Calculated properties

Task: estimate the DFT (r2SCAN) result for AuRhMg2 in P4/mmm.
Answer: plasma energy 5.4 eV, root mean square Fermi speed 0.84 ×10⁶ m/s, states of both spins at Fermi level 0.25 per eV per atom, electron phonon coupling lambda 0.15, transport electron phonon coupling 0.16 and phonon energy below which half of the transport coupling lies 9.3 meV

Q: What does DFT (r2SCAN) give for Ca2Pd2Ag in Immm?
A: The plasma energy (a) is 4.9 eV, the plasma energy (b) is 5.2 eV and the plasma energy (c) is 4.2 eV.

Q: What does DFT (r2SCAN) give for AlGa3Pd4Sr2 in P-4m2?
A: The plasma energy is 4.9 eV, the root mean square Fermi speed is 0.61 ×10⁶ m/s, the coupling weighted logarithmic mean phonon energy is 7.8 meV, the coupling weighted root mean square phonon energy is 12 meV, the lambda times mean square phonon energy is 90 meV² and the phonon energy below which half of lambda lies is 7.6 meV.

Task: estimate the DFT (r2SCAN) result for AuLaSb2 in P4/nmm.
Answer: plasma energy 4.5 eV, root mean square Fermi speed 0.97 ×10⁶ m/s, coupling weighted logarithmic mean phonon energy 9.3 meV, coupling weighted root mean square phonon energy 11 meV, lambda times mean square phonon energy 47 meV² and phonon energy below which half of lambda lies 9.4 meV

Q: What does PBEsol+SOC give for BiIn3Te2 in I4/mmm?
A: The plasma energy is 5.5 eV, the root mean square Fermi speed is 0.96 ×10⁶ m/s, the states of both spins at Fermi level is 0.37 per eV per atom, the electron phonon coupling lambda is 0.60, the transport electron phonon coupling is 0.63 and the phonon energy below which half of the transport coupling lies is 8.7 meV.

Task: estimate the DFT (r2SCAN) result for L12 Ga3Sc.
Answer: plasma energy 7.1 eV, root mean square Fermi speed 0.85 ×10⁶ m/s, coupling weighted logarithmic mean phonon energy 17 meV, coupling weighted root mean square phonon energy 20 meV, lambda times mean square phonon energy 230 meV² and phonon energy below which half of lambda lies 17 meV

Task: estimate the DFT (r2SCAN) result for Hf2S in P63/mmc.
Answer: plasma energy 3.0 eV, root mean square Fermi speed 0.41 ×10⁶ m/s, coupling weighted logarithmic mean phonon energy 15 meV, coupling weighted root mean square phonon energy 19 meV, lambda times mean square phonon energy 110 meV² and phonon energy below which half of lambda lies 14 meV

Q: What does DFT (r2SCAN) give for cubic LuH2?
A: The plasma energy is 5.3 eV, the root mean square Fermi speed is 0.78 ×10⁶ m/s, the states of both spins at Fermi level is 0.18 per eV per atom, the electron phonon coupling lambda is 0.32, the transport electron phonon coupling is 0.42 and the phonon energy below which half of the transport coupling lies is 15 meV.

Q: What does DFT (r2SCAN) give for Ti4C3O in R-3m?
A: The plasma energy (a) is 4.3 eV and the plasma energy (c) is 2.5 eV.

Task: estimate the PBEsol+SOC result for Sn2Zr in Fddd.
Answer: plasma energy 4.5 eV, root mean square Fermi speed 0.71 ×10⁶ m/s, coupling weighted logarithmic mean phonon energy 14 meV, coupling weighted root mean square phonon energy 16 meV, lambda times mean square phonon energy 69 meV² and phonon energy below which half of lambda lies 15 meV

Task: estimate the PBEsol+SOC result for SnPtSi in R-3m.
Answer: plasma energy 6.5 eV, root mean square Fermi speed 0.91 ×10⁶ m/s, states of both spins at Fermi level 0.38 per eV per atom, electron phonon coupling lambda 0.67, transport electron phonon coupling 0.68 and phonon energy below which half of the transport coupling lies 8.1 meV

Task: estimate the DFT (r2SCAN) result for α-PdBi2 in C2/m.
Answer: plasma energy 4.8 eV, root mean square Fermi speed 0.79 ×10⁶ m/s, states of both spins at Fermi level 0.37 per eV per atom, electron phonon coupling lambda 0.57, transport electron phonon coupling 0.58 and phonon energy below which half of the transport coupling lies 7.4 meV
Experimentally, PdBi2 (C2/m) has an electron–phonon coupling constant of 0.54 (alpha, monoclinic centrosymmetric, single crystal, by McMillan's formula, heat capacity with McMillan analysis).

Task: estimate the DFT (r2SCAN) result for As3Se2 in R-3m.
Answer: plasma energy 3.1 eV, root mean square Fermi speed 0.48 ×10⁶ m/s, states of both spins at Fermi level 0.38 per eV per atom, electron phonon coupling lambda 0.51, transport electron phonon coupling 0.56 and phonon energy below which half of the transport coupling lies 11 meV

Task: estimate the DFT (r2SCAN) result for InCa2 in Pnma.
Answer: plasma energy 1.9 eV, root mean square Fermi speed 0.27 ×10⁶ m/s, states of both spins at Fermi level 0.57 per eV per atom, electron phonon coupling lambda 0.32, transport electron phonon coupling 0.33 and phonon energy below which half of the transport coupling lies 7.9 meV

Task: estimate the PBEsol+SOC result for CrB-type NiHf.
Answer: plasma energy 3.8 eV, root mean square Fermi speed 0.38 ×10⁶ m/s, states of both spins at Fermi level 0.58 per eV per atom, electron phonon coupling lambda 0.38, transport electron phonon coupling 0.37 and phonon energy below which half of the transport coupling lies 12 meV

Q: What does DFT-PBEsol give for kagome Fe3Sn2 in R-3m?
A: The plasma energy (carriers by spin, majority) is 2.4 eV, the states at Fermi level (carriers by spin, majority) is 0.35 per eV per atom, the electron phonon coupling lambda (carriers by spin, majority) is 0.33, the transport electron phonon coupling (carriers by spin, majority) is 0.34, the plasma energy (carriers by spin, minority) is 1.1 eV and the states at Fermi level (carriers by spin, minority) is 0.18 per eV per atom.

Task: estimate the DFT (r2SCAN) result for HfNi2Sb in P6_3/mmc.
Answer: plasma energy 3.4 eV, root mean square Fermi speed 0.31 ×10⁶ m/s, states of both spins at Fermi level 0.70 per eV per atom, electron phonon coupling lambda 0.48, transport electron phonon coupling 0.52 and phonon energy below which half of the transport coupling lies 13 meV

Q: What does PBEsol+SOC give for PtSbS in P2_13?
A: The plasma energy is 2.7 eV, the root mean square Fermi speed is 0.34 ×10⁶ m/s, the coupling weighted logarithmic mean phonon energy is 15 meV, the coupling weighted root mean square phonon energy is 20 meV, the lambda times mean square phonon energy is 240 meV² and the phonon energy below which half of lambda lies is 12 meV.

Q: What does DFT (r2SCAN) give for Mo2AlC in R3m?
A: The plasma energy (a) is 5.8 eV and the plasma energy (c) is 3.3 eV.